formula & symmetry & system & observed & method & remark & result \\
\hline
Co2 Sn5 Y4 & C2/m & - & - & DFT (r2SCAN) & - & elastic modulus c11 109 GPa; elastic modulus c12 44.9 GPa; elastic modulus c13 43.8 GPa; elastic modulus c22 127 GPa; elastic modulus c23 60.5 GPa; elastic modulus c33 128 GPa \\
Au2 In2 Sn3 & I4/mmm & uniaxial strain ∥ [010]: +1% & - & DFT (PBEsol) & - & cell volume per atom 23.0 Å3/atom \\
Br8 Fe2 Pd1 & C2/m & - & - & r²SCAN+U+rVV10 & - & number of 3d electrons per iron atom in filled states 6.0; occupied Fe 3d band center relative to the valence band maximum -5.74 eV; number of 4d electrons per palladium atom in filled states 8.9; occupied Pd 4d band center relative to the valence band maximum -1.78 eV; number of 4p electrons per bromine atom in filled states 5.4; occupied Br 4p band center relative to the valence band maximum -2.07 eV \\
Ba6 In2 Ni1 & P-62m & - & - & DFT (PBEsol) & - & E_form -0.15 eV atom⁻¹ \\
Ag2 F8 Zn3 & C2/m & hole carriers & - & r²SCAN + spin-orbit coupling & The holes are so heavy that they may hop rather than move in bands, which the calculation assumes & maximum power factor divided by relaxation time at 300 K 15 ×10¹⁰ W/(m K² s); maximum power factor divided by relaxation time at 600 K 14 ×10¹⁰ W/(m K² s); maximum power factor divided by relaxation time at 900 K 13 ×10¹⁰ W/(m K² s) \\
CaNiTi(PO4)3 & R3c & - & - & r²SCAN+U & - & DOS(EF) 0.077 per eV per atom \\
Ga2 In1 Zn2 & I4/mmm & - & - & DFT (r2SCAN) & - & width of the photon-energy range with hyperbolic dispersion 0.00 eV; average interband contribution to Im(ε) in the 800–2500 nm range 68 \\
ordered Mg0.4Hg0.2Zn0.4Te & R3m & - & - & DFT (PBEsol) & - & hole effective mass (harmonic mean over directions) 0.195 mₑ; Voigt–Reuss–Hill shear modulus 15.14 GPa; Hill-averaged Young's modulus 40.51 GPa; single-crystal elastic constant C11 65.56 GPa; single-crystal elastic constant C12 30.42 GPa \\
Ga4 Sn2 Sr3 & C2/m & - & - & DFT (r2SCAN) & - & dNN(Ga–Ga) 2.46 Å; first-neighbor distance r(Ga–Sn) 2.66 Å; first-neighbor distance r(Sr–Ga) 3.33 Å \\
Zn2SnGeAs4 & I-4 & at 600 K & - & DFT (r2SCAN) & - & κph ∥ a 7.0 W/m·K; lattice contribution to the b-axis thermal conductivity 7.0 W/m·K; κ_lat (c axis) 7.4 W/m·K \\
Sc5Pt2Te2 & Cmce & - & - & DFT (r2SCAN) & - & scandium 3d density of states at the Fermi energy per eV per scandium atom 0.81; platinum 5d density of states at the Fermi energy per eV per platinum atom 0.098; tellurium 5s density of states at the Fermi energy per eV per tellurium atom 0.011; tellurium 5p density of states at the Fermi energy per eV per tellurium atom 0.10 \\
Ga1 In1 S4 Zn1 & I-4 & at 600 kelvin & - & DFT (r2SCAN) & - & frequency at 50% cumulative lattice thermal conductivity for 100 nm grains 50 cm⁻¹; frequency at 90% cumulative lattice thermal conductivity for 100 nm grains 81 cm⁻¹ \\
RbPbYO3 & P21/m & - & - & r²SCAN+rVV10 shifted to the HSE06 gap & - & refractive index at 589 nm for light polarized at 15° to a 2.03; principal refractive index at 589 nm (axis inclined 18° to c) 2.12; refractive index along the b axis at 589 nm 2.15 \\
a-TiLaAlOx (Ti:La:Al = 57:31:12) & - & - & - & r²SCAN+rVV10 & a learned potential made the glass; this method failed its lab check; its conductivities tend to be low & kAF (T = 600 K) 1.08 W/m·K \\
S4 Ta1 Y1 & C2/c & - & - & r²SCAN+rVV10 & - & valence-band hole effective mass at an angle of 13° to the reciprocal axis c* 0.56 mₑ; valence-band hole effective mass at an angle of 13° to a 1.1 mₑ; hole effective mass along the b axis 1.5 mₑ \\
NbCu2Co & P4/mmm & - & - & DFT (LDA) & - & electronic DOS in a window of about ±0.2 eV centered on the Fermi energy 1.100 states/eV per atom; mean Fermi velocity ⟨vF⟩ 3.016 10⁵ m/s \\
TlI-type SnS & - & - & SnS (Pnma): electronic permittivity 19 (single crystal, along b, 300 K, oscillator fit to polarised far-infrared reflectivity); SnS (orthorhombic): refractive index 3.6 (single crystal, infrared, extrapolated to zero wavelength, excluding lattice and free-carrier parts, infrared reflection) & hybrid DFT (HSE06) & - & high-frequency dielectric constant 15.4; n 3.92; optical anisotropy Δn 0.901; reflectance in the transparent region below the gap 0.352; αe 9.43 Å³ per formula unit \\
YCo2RhSi2 & Imma & - & - & DFT (r2SCAN) & metallic, and in good metals electrons carry most of the heat & B/G ratio 1.65; longitudinal speed of sound 6.85 km/s; vt 3.97 km/s; mean acoustic wave velocity 4.40 km/s; Debye temperature θD 543 K; κ_min 1.4 W/m·K \\
monoclinic As2Se3 & P21/c & interstitial Se & - & hybrid DFT (HSE06) & - & trap level Et − Ev (+2/0) 0.39 eV; trap depth Ec − Et (+2/0) 1.68 eV; trap level Et − Ev (0/-2) 1.85 eV; trap depth Ec − Et (0/-2) 0.22 eV \\
Ba4 O12 Sn3 V1 & I4/mmm & - & - & r²SCAN+U & - & E_form -2.62 eV atom⁻¹ \\
ordered Na0.5Li0.5VSe1.5S0.5 & C2/m & (001) biaxial strain, ε = -1.5% & - & hybrid DFT (HSE06) & - & calculated energy band gap 0.69 eV \\
Fe1 N3 Sr3 & P63/m & - & - & DFT (r2SCAN) & - & Bader partial charge averaged over Sr sites 1.37 e; Bader partial charge averaged over Fe sites 0.81 e; Bader partial charge averaged over N sites -1.61 e \\
Al2 Se2 Te1 & I41md & - & - & r²SCAN and r²SCAN+rVV10 & - & n (E ⊥ c) 2.361; nc 2.299 \\
Cr1 Mo1 Pd6 & P4/mmm & - & - & DFT (r2SCAN) & - & ρ × λ (worst axis) 50.9 ×10⁻¹⁶ Ω m² \\
B1 Ir1 Ru2 Zr1 & P4/mmm & - & - & DFT (r2SCAN) & - & DOS(EF) 0.27 per eV per atom \\
Ca1 Ge1 N2 & I-42d & - & - & DFT (r2SCAN) & - & electron Fröhlich parameter αe 1.05; polaron binding energy E_pol (electron) 68 meV; electron polaron mass 0.39 mₑ; hole–LO-phonon Fröhlich coupling αh 1.83; polaron binding energy for holes 124 meV; hole polaron effective mass 1.5 mₑ \\
Al2 Ca3 Te6 & R3 & -3% (0001) biaxial strain, out-of-plane dimension fixed & - & DFT (r2SCAN) & - & lowest optical phonon frequency at Γ (imaginary shown as negative) -29.68 cm⁻¹; average high-frequency dielectric constant 6.047; isotropically averaged refractive index n(λ → ∞) 2.459 \\
KMgP & P4/nmm & electrons & - & HSE06 + spin-orbit coupling & - & S at carrier concentration 1e+18 cm⁻³ and T = 300 K -301 uV/K; S at carrier concentration 1e+19 cm⁻³ and T = 300 K -126 uV/K; S at carrier concentration 1e+20 cm⁻³ and T = 300 K -36 uV/K \\
Hf1 Sr1 Zn4 & P6/mmm & - & - & DFT (r2SCAN) & - & strontium 4d density of states at the Fermi energy per eV per strontium atom 0.60; hafnium 5d density of states at the Fermi energy per eV per hafnium atom 0.86; zinc 3d density of states at the Fermi energy per eV per zinc atom 0.010 \\
Be4 Cu1 O5 & P-4m2 & - & - & r²SCAN+U & - & shear modulus of elasticity 101 GPa; modulus of elasticity in tension 261 GPa \\
O2 Pu2 S1 & P-3m1 & - & - & hybrid DFT (HSE06) & - & calculated minimum vertical gap between the valence and conduction bands 2.28 eV \\
Ga4P2AsSb & P-4m2 & - & - & DFT (PBEsol) & without LO-TO splitting & highest Γ-point phonon frequency 351 cm⁻¹ \\